## CaGaNbO5 (space group C2/c)
r²SCAN results
electron effective mass: 1.00 mₑ

## LiCuGa2Se2S2 (space group C2)
r2SCAN+D3(BJ)-ATM results
electron effective mass: 0.20 mₑ

## rhombohedral MgCd3S2Se2 (space group #160)
LDA results
electron effective mass: 0.09 mₑ

## LiVO(AsO4) (space group Pnma)
r2SCAN+U results
electron effective mass: 2.40 mₑ

## cubic LiSr2(CN2)Br3 (space group #227)
r²SCAN results
electron effective mass: 0.39 mₑ

## monoclinic Cd3HgZn2Se6 (space group #8)
optPBE-vdW results
remark: doubtful: the gap is so narrow that the bands may be inverted
electron effective mass: 0.03 mₑ

## rhombohedral FrCrSe2 (space group #166)
GGA-PBEsol results
remark: doubtful
electron effective mass: 0.29 mₑ

## SeOF2 (space group Pca21)
LDA results
remark: doubtful
electron effective mass: 0.72 mₑ

## tetragonal Cd2GeTe4 (space group #82)
r2SCAN+rVV10 results
electron effective mass: 0.12 mₑ

## trigonal Pb2SnAs2S6 (space group #147)
r2SCAN+rVV10 results
electron effective mass: 0.75 mₑ

## Cu(NH3)2Br (space group C2/c)
r2SCAN+rVV10 results
electron effective mass: 0.51 mₑ

## monoclinic CuGeO3 (space group #12)
r2SCAN+rVV10 results
electron effective mass: 3.70 mₑ

## triclinic ZnVSiO5 (space group #2)
r2SCAN+U results
electron effective mass: 2.80 mₑ

## CsPHS3 (space group Cm)
r2SCAN+rVV10 results
electron effective mass: 0.59 mₑ

## rhombohedral Tl2Sn(BO3)2 (space group #166)
r2SCAN+rVV10 results
electron effective mass: 0.63 mₑ

## zinc blende CdSe (space group #216), (110) plane strained biaxially by +1.6%
SCAN results
electron effective mass: 0.08 mₑ
measured: CdSe (F-43m): electron mass 0.119 m_e (film, doped, 10.5 nm, 4.2 K, cyclotron resonance)

## trigonal Bi2In4S9 (space group #165)
r²SCAN results
electron effective mass: 0.72 mₑ

## chalcopyrite AgAlS2 (space group #122)
HSE06 with spin-orbit coupling where it matters, over all directions results
electron effective mass: 0.25 mₑ

## triclinic C10H16N10OS2 (space group #2)
r2SCAN+rVV10 results
electron effective mass: 6.90 mₑ

## monoclinic TlNpSe2F (space group #11)
r2SCAN+rVV10 results
electron effective mass: 10.00 mₑ

## rhombohedral Ga4B3N7 (space group #146)
GGA-PBEsol results
electron effective mass: 0.54 mₑ

## orthorhombic Ra2SrS3 (space group #71)
r2SCAN+rVV10 results
remark: doubtful
electron effective mass: 0.44 mₑ

## rhombohedral TaHPo2 (space group #160)
r2SCAN+rVV10 results
electron effective mass: 0.48 mₑ

## monoclinic Cs2SrZn2Se4 (space group #12)
r2SCAN+rVV10 results
electron effective mass: 0.27 mₑ